[DFT-PBEsol] monoclinic ZnCdSSe in Cm, under 1.5 GPa pressure: calculated direct band gap = 1.082 eV; vs experiment: Cd0.5Zn0.5S0.5Se0.5 (wurtzite, P63mc): band gap = 2.45 eV (film, 300 K, optical transmission)
[DSH] Ruddlesden-Popper Sr2TiO4 in I4/mmm, +1.5% biaxial strain in the (110) plane: calculated direct band gap = 4.894 eV
[BLYP] monoclinic CsAlTe₂(100) slab in C2/c, 11.1 Å thin film: calculated direct band gap = 2.071 eV